Computed values

Measurements on LiI (Fm-3m) find a refractive index of 1.955 (NaCl type, at 589 nm, 291 K) and an electronic permittivity of 3.8 (tabulated). r2SCAN shifted to the HSE06 gap + SOC predicts that cubic LiI has a refractive index at long wavelengths of 2.03, an electronic permittivity of 4.10, a refractive index at 589 nm of 2.09, a Abbe number of 24, an onset of direct absorption at 1 per μm of 5.09 eV and a calculated onset above band gap of 0.12 eV.